At the DFT-r2SCAN level, YbBi$_2$O$_4$Cl [P4/mmm, no. 123] shows a magnetic moment of 0.00 μB/atom. Experimentally, it has a saturation moment per atom of 0.225 μB (tetragonal P4/mmm, powder, in a saturating field, 0.4 K, isothermal magnetization up to 70 kOe).